Q: What does r2SCAN give for Rb2NaLuF6 in Fm-3m?
A: The theoretical density is 4.77 g cm⁻³, the energy relative to competing phases is -32 meV/atom and the cohesive energy of the solid is 4.79 eV per atom.

Task: estimate the r2SCAN+U+rVV10 result for FO₅V₃ in Pmn2₁.
Answer: theoretical density 4.60 g cm⁻³ and total DOS at the Fermi energy 0.174 per eV per atom

Q: What does BEEF-vdW give for Li₄Mg₃O₅ in R-3m?
A: The theoretical density is 2.77 g cm⁻³.

Q: What does r2SCAN give for HV₂ in C222?
A: The theoretical density is 5.88 g cm⁻³, the cohesive energy of the solid is 4.08 eV per atom and the total DOS at the Fermi energy is 0.668 per eV per atom.

Q: What does r2SCAN give for TbBO3 in R-3c?
A: The theoretical density is 6.01 g cm⁻³ and the energy relative to competing phases is 36 meV/atom.

Experimentally, GaN (P63mc) at ambient pressure has a volume of 11.52 Å³/atom (diffraction).
Task: estimate the PBEsol result for α-GaN (at p = 4 GPa).
Answer: mean atomic volume 11.1 Å³/atom

Task: estimate the r2SCAN+rVV10 result for GaGe₂PtSr₂ in P3m1 (wavelength: 633, thickness: 10).
Answer: color coordinate b* 2, chroma √(a*² + b*²) 4, solar absorption efficiency of a flat surface 51 %, visible light transmission (VLT) at 10 nm film thickness 37 %, spectral width of the hyperbolic region 0.07 eV and polarization-dependent reflectance difference (633 nm) 14 points

Task: estimate the vdW-DF-C09 result for Ni substituting for Mn (site 2 of 2) in NaLiMn2O4 in Pmm2 (25% Ni).
Answer: net μ_spin per cell 10.99 μ_B and largest on-site spin moment 3.593 μ_B

Q: What does HSE06 give for TlBa2TaO6 in Fm-3m?
A: The theoretical E_g (direct) is 4.33 eV.

In the lab, Pb (Fm-3m) shows a C44 of 14.9 GPa (single crystal, 300 K), a Poisson's ratio of 0.42 (296 K, sand cast), a longitudinal speed of sound of 2.16 km/s (polycrystal, 295 K), a transverse speed of sound of 0.7 km/s (293 K) and a Debye temperature of 88 K (fcc, 298 K).
Task: estimate the PBE result for Pb in Fm-3m.
Answer: C44 17.17 GPa, ν_H 0.369, polycrystalline longitudinal elastic wave velocity v_l 2.273 km s⁻¹, polycrystalline transverse sound velocity 1.035 km s⁻¹ and elastic-constant Debye temperature T_D 109.6 K

Q: What does r2SCAN give for ZrMnFe4 in F-43m?
A: The theoretical density is 7.42 g cm⁻³, the energy relative to competing phases is 4 meV/atom, the cohesive energy of the solid is 4.71 eV per atom and the total DOS at the Fermi energy is 0.87 per eV per atom.

Q: What does PBEsol+DMFT at 600 K, paramagnetic give for tolbachite (CuCl2) in C2/m (double counting: following, kelvin: 600)?
A: The mass renormalisation factor within DMFT is 1.1, the linear specific-heat coefficient γ (DMFT, per f.u.) is 6.2 mJ/(mol K²), the maximum single-axis long-lived local moment of the paramagnetic phase from DMFT is 0.1 μ_B and the maximum root-mean-square z component of the instantaneous local moment in DMFT is 0.46 μ_B.

Q: What does PBEsol give for Al₂GaN₄Sc in R3m?
A: The lowest ω_opt(Γ) (< 0 if imaginary) is 131.1 1/cm.

Q: What does PBE give for defect pyrochlore CrF₆NiRb in Imma?
A: The ΔE_f is -2.43 eV per atom.

Task: estimate the HSE06 result for C₇KN₇Pt₃ in Ama2.
Answer: theoretical E_g 2.30 eV

Q: What does G0W0 with spin-orbit coupling give for Na5CaSnSb in R3m?
A: The theoretical E_g is 0.73 eV.

Experimentally, CsH (Fm-3m) has a bulk modulus of 8 GPa (NaCl structure).
Task: estimate the PBEsol result for rock-salt CsH in Fm-3m.
Answer: B_0 10 GPa

Task: estimate the r2SCAN result for C₄LiRuSc₂ in Immm.
Answer: ΔE_f -0.29 eV per atom

Q: What does r2SCAN+rVV10 give for BF₄Li in Cmcm (remark: without LO-TO splitting)?
A: The ω_max(Γ) is 1174 1/cm.

Task: estimate the HSE06 result for AlEu₂O₆Si in P4/mmm.
Answer: theoretical E_g 0.00 eV

Q: What does VASP (PBEsol) give for 10^19 cm⁻³ Be-doped GaP from growth at 1000 °C and anion share 0.58?
A: The log10 hole carrier concentration (cm-3) is 19.00, the E_A − E_V is 0.0392 eV and the supersaturation of the dopant is -0.682 eV.

Q: What does HSE06 give for RbTlCl3 in Fm-3m?
A: The theoretical E_g is 1.42 eV.

Task: estimate the r2SCAN+rVV10 result for HgPo₂Ra in I4/mcm.
Answer: modulus of rigidity 18.3 GPa and tensile modulus 46.2 GPa

Task: estimate the PBEsol result for Al₂GaN₃ in P3m1.
Answer: lowest ω_opt(Γ) (< 0 if imaginary) 144.6 1/cm, lattice thermal conductivity at 300 K, averaged over x, y and z 130.7 W/mK, basal-plane (⊥ c) lattice thermal conductivity at T = 300 K 157.0 W/mK, lattice thermal conductivity κ_L along c at 300 K 78.23 W/mK and mean κ_lat of the monoisotopic crystal at T = 300 K 137.9 W/mK

Task: estimate the r2SCAN+rVV10 result for LiYPdSn in F-43m.
Answer: theoretical density 7.12 g cm⁻³, energy relative to competing phases -58 meV/atom and cohesive energy of the solid 4.33 eV per atom

Experimentally, CaS (Fm-3m) has a band gap of 4.41 eV.
Q: What does GW (G0W0 from LDA) give for rock-salt CaS?
A: The theoretical E_g is 4.13 eV.

Q: What does r2SCAN give for Ca₂Co₃O₇ in C2/m (remark: the magnetic order is undecided)?
A: The saturation magnetization is 0.00 T.

Task: estimate the vdW-DF3-opt2 result for the (10-1) surface of Bi2InS4Cl in C2/m.
Answer: surface ionization potential (IP) 6.71 eV

Q: What does r2SCAN+U give for Ba₄FeO₈Ta in Cmmm?
A: The mean atomic volume is 15.8 Å³/atom.

Q: What does r2SCAN+rVV10 give for LaCu2P2 in I4/mmm (no spin)?
A: The ΔE_f is -0.85 eV per atom.

Task: estimate the r2SCAN result for IrLiSe₂ in P-3m1.
Answer: theoretical density 8.17 g cm⁻³, energy relative to competing phases 10 meV/atom and cohesive energy of the solid 4.20 eV per atom

Q: What does anisotropic Eliashberg theory in PBEsol give for Al₂LiPd in Fm-3m?
A: The anisotropic Eliashberg T_c is 0.0 K.